At the PBE level, YbAl$_2$ (ytterbium dialuminide) (space group Fd$\bar{3}$m, no. 227) shows a cell volume per atom of 20.4 A^3/atom.

According to r2SCAN, ZrTa$_3$C$_4$ (zirconium tantalum carbide) (space group Cmmm, no. 65) has a cell volume per atom of 11.5 A^3/atom.

According to r²SCAN+rVV10, KSeH (space group P2$_1$/m, no. 11) has a cell volume per atom of 24.9 A^3/atom.

According to r2SCAN, Ca$_2$Au$_7$Zn intermetallic (space group P$\bar{4}$m2, no. 115) has a cell volume per atom of 20.8 A^3/atom.

According to PBEsol, TiAgB (space group Cmcm) has a cell volume per atom of 12.3 A^3/atom.

According to r2SCAN, TaNb4N5 (space group R-3m) (at 3 GPa) has a cell volume per atom of 10.6 A^3/atom.

At the r2SCAN level, Sr2OsN2 (space group C2/m) shows a cell volume per atom of 18.2 A^3/atom.

According to HSE06, Rh$_5$Cu$_3$ intermetallic (space group Cmmm, no. 65) has a cell volume per atom of 13.1 A^3/atom.

According to HSE06, wurtzite InN (space group P63mc) (-2.4% uniaxial strain along [11-20]) has a cell volume per atom of 15.3 A^3/atom. When unstrained InN (P63mc) is measured, the volume is 15.39 Å³/atom (diffraction).

According to r²SCAN+rVV10, FrCe$_2$CuSe$_4$ (francium cerium copper selenide) (space group Cmcm, no. 63) has a cell volume per atom of 29.7 A^3/atom.

According to r2SCAN, Ni$_8$Sn intermetallic (space group I4/mmm, no. 139) has a cell volume per atom of 11.5 A^3/atom.

According to MACE-MPA-0 (machine-learned potential), VCr3B8 (space group P6/mmm) has a cell volume per atom of 7.6 A^3/atom.

According to r2SCAN, Ca$_2$GaAlO$_5$ (calcium gallium aluminum oxide) (space group Ima2, no. 46) has a cell volume per atom of 11.5 A^3/atom.

According to CHGNet 0.3.0+D3(BJ) (machine-learned potential), bismite (bismuth oxide) ((001) biaxial strain, ε = +1.6%) (remark: doubtful: it relaxed to a cell whose proportions differ from the given one's by over 8%) has a cell volume per atom of 16.4 A^3/atom. Experimentally, unstrained Bi2O3 (P21/c) has a volume of 16.47 Å³/atom (diffraction).

According to r2SCAN, Ti$_4$Al$_2$Bi intermetallic (space group Fmmm, no. 69) has a cell volume per atom of 19.3 A^3/atom.

According to r2SCAN, ordered Mg$_{0.25}$Zn$_{1.75}$Ga$_3$ (space group R$\bar{3}$, no. 148) has a cell volume per atom of 17.4 A^3/atom.

At the LDA level, ScYO$_2$ (scandium yttrium oxide) (space group R$\bar{3}$m, no. 166) shows a cell volume per atom of 14.8 A^3/atom.

According to PET-OMat-S (machine-learned potential), HfCoAs (hafnium cobalt arsenide) (space group Pnma, no. 62) has a cell volume per atom of 15.0 A^3/atom.

According to PBEsol, Sr4In3AuN4 (space group I4mm) ((001) in-plane biaxial strain of +0.75%) has a cell volume per atom of 19.8 A^3/atom.

According to PET-MAD-S 1.6 (machine-learned potential), Rb$_2$PdF$_2$Br$_2$ (space group Pmm2, no. 25) has a cell volume per atom of 27.2 A^3/atom.

According to r2SCAN, Na2O (space group Fm-3m) has a cell volume per atom of 13.8 A^3/atom. Experiment gives it a volume of 14.25 Å³/atom (diffraction).

At the r2SCAN level, MgAgAu$_4$Al$_2$ intermetallic (space group R$\bar{3}$m, no. 166) shows a cell volume per atom of 16.6 A^3/atom.

At the r2SCAN level, BaSbO$_3$ (space group Pm$\bar{3}$m, no. 221) (P = 2 GPa) shows a cell volume per atom of 15.0 A^3/atom.

At the rev-vdW-DF2 level, CaGa$_2$P$_2$ (calcium gallium phosphide) (space group P6$_3$/mmc, no. 194) shows a cell volume per atom of 21.1 A^3/atom.